Computed values

At the a hybrid's calculation of manganese's light (HSE06 ΔSCF on r2SCAN+U's structure, scaled to measurement) level, Al1 F7 Pb1 Zn1 in C2/c, monoclinic (ion: Mn2+) shows an energy of Mn²⁺'s emission of 2.35 eV.